First-principles data

compound  space group  case  observed  method  remark  result
In0.25Al0.75Sb/InAs on InAs(001)  -  -  -  HSE06 with spin–orbit coupling  -  electron barrier from the first layer into the second -1.352 eV; hole barrier from the first layer into the second 0.426 eV; theoretical first layer's gap 1.226 eV; theoretical second layer's gap 0.300 eV
AuSbSe  Pca2₁  -  -  r2SCAN+rVV10  -  mean Bader basin volume (Au) 24.6 Å³; mean Bader basin volume (Sb) 26.4 Å³; mean Bader basin volume (Se) 27.1 Å³
Ba₄InBi₄  P4₂/nmc  -  -  r2SCAN+rVV10  -  states at the Fermi level 0.53 per eV per atom
Sr2ZnSbO6  I4/m  -  -  r²SCAN  -  states at Fermi level with spin-orbit coupling 0.55 per eV per atom
Ta₂MnRu  P4/mmm  -  -  r²SCAN  -  states at the Fermi level 0.67 per eV per atom
LuScSe₂BrCl  Pmm2  on the lattice of LuScS2BrCl  -  DD-RSH-CAM  -  theoretical smallest direct gap 3.052 eV
Fe₄Pd₄Ni₅  I4/m  -  -  GGA-PBEsol  without LO-TO splitting  top optical phonon 272 cm-1
americium(III) oxychloride(101) slab  P4/nmm  6.8 Å film  -  GGA-PBEsol  doubtful  theoretical band gap 0.00 eV
CaIn₅O₈  F4̄3m  -  -  r²SCAN  -  interband ε2 (3 eV) 0.21; interband ε2 (5 eV) 1.2
MgScGa₆  P4/mmm  -  -  PET-OMat-S (machine-learned potential)  -  energy of formation -0.26 eV/atom
ScPd7Ge2  I4/mmm  (100) surface, 8.0 Å film  -  SevenNet-l3i5 (machine-learned potential)  -  surface energy 1.16 J/m2
sulphur  C2/c  -  -  r2SCAN+D3(BJ)  -  hole mass (harmonic mean over directions) 0.469 m_e
sinoite (disilicon dinitride oxide)  -  Si-site Sb  -  r2SCAN with HSE06 band edges  further charges may be stable  transition level above valence band (0/-1) 3.57 eV; transition level below conduction band (0/-1) 3.04 eV; transition level above valence band (-1/-3) 5.71 eV; transition level below conduction band (-1/-3) 0.90 eV
Sr₃Ta₂O₈  C2/c  hole-type charge carriers  -  r2SCAN with spin–orbit coupling  The holes are so heavy that they may hop rather than move in bands, which the calculation assumes  highest power factor over relaxation time (300 K) 6.5 ×10¹⁰ W/(m K² s)
Sr₂BiAuO₆  C2/m  -  -  r²SCAN  -  elastic constant (C46) 0.9 GPa
C₁₉H₁₅NO₂  P1̄  -  -  r2SCAN+rVV10  -  energy above hull 185 meV/atom; cohesive energy 5.29 eV/atom; density 1.40 g/cm³
Cr5Rh  P4/mmm  -  -  r²SCAN  -  plasma frequency 3.29 eV; rms Fermi velocity 2.87 ×10⁵ m/s; resistivity times mean free path 15.3 ×10⁻¹⁶ Ω m²; lowest plasma frequency 2.49 eV; highest plasma frequency 3.63 eV; resistivity times mean free path along best axis 12.5 ×10⁻¹⁶ Ω m²
Ca₃Cu₂Si₄O₁₄  C2/c  -  -  r²SCAN  -  mean electron mass 13.00 m_e
Mo₃Pt₂  P6₃/mmc  -  -  GGA-PBEsol  -  energy of formation 0.58 eV/atom
zirconium monogermanide  Cmcm  +1.5% biaxial strain in the (001) plane  -  HSE12  without LO-TO splitting  top optical phonon 256 cm-1
La5YCu6  Immm  -  -  r²SCAN  -  electrons per atom (filled shells, La 5d) 2.4; band centre from the Fermi level (filled shells, La 5d) -1.89 eV; electrons per atom (filled shells, La 4f) 0.2; band centre from the Fermi level (filled shells, La 4f) -1.44 eV; electrons per atom (filled shells, Y 4d) 2.1; band centre from the Fermi level (filled shells, Y 4d) -1.93 eV
HfTa₃WB₅O₂₀  I4₁md  -  -  HSE  -  volume 8.8 Å³/atom
ReClF₃  P1̄  -  -  r2SCAN+rVV10  -  hole mass (at 13° from the normal to the bc plane) 12 m_e; hole mass (at 23° from b) 25 m_e
Ca4NF5  Immm  holes  -  r2SCAN with spin–orbit coupling  -  highest power factor over relaxation time (300 K) 18 ×10¹⁰ W/(m K² s); highest power factor over relaxation time (600 K) 26 ×10¹⁰ W/(m K² s); highest power factor over relaxation time (900 K) 26 ×10¹⁰ W/(m K² s)
VMnRu  I4mm  -  -  r²SCAN  -  interband ε2 (3 eV) 25; interband ε2 (5 eV) 12
ordered In₁.₅Ga₀.₅O₃  R3̄  -  -  r²SCAN  -  rms displacement at 298 K (In, c) 0.065 Å; rms displacement at 298 K (In, perpendicular to c) 0.062 Å; rms displacement at 298 K (Ga, c) 0.065 Å; rms displacement at 298 K (Ga, perpendicular to c) 0.062 Å; rms displacement at 298 K (O, c) 0.075 Å; rms displacement at 298 K (O, perpendicular to c) 0.072 Å
Sc₂Pt₃Al₅  Cmc2₁  -  -  r²SCAN  -  energy of formation -1.06 eV/atom
Rb2AgCl7  C2/m  -  -  HSE  -  energy of formation -0.97 eV/atom
fluorite-type SrCl2  Fm-3m  -  band gap = 7.5 eV (Cl K and L2)  SCAN0  -  theoretical band gap 7.60 eV
HfCuSn  P63mc  -  -  HSE  -  volume 18.5 Å³/atom
Ca₂Ga₂Sn  Cmmm  -  -  r²SCAN  -  shear modulus 29.0 GPa; Young's modulus 71.4 GPa; Poisson ratio 0.23; density 4.72 g/cm³; hydrostatic bulk modulus 41.9 GPa; universal anisotropy index 0.84
Y3RhIr2Al2Sn  Amm2  -  -  r²SCAN  -  states at the Fermi level per eV per atom of its element (Y 4d) 0.62; states at the Fermi level per eV per atom of its element (Rh 4d) 0.32; states at the Fermi level per eV per atom of its element (Ir 5d) 0.41; states at the Fermi level per eV per atom of its element (Al 3p) 0.48; states at the Fermi level per eV per atom of its element (Sn 5s) 0.033; states at the Fermi level per eV per atom of its element (Sn 5p) 0.58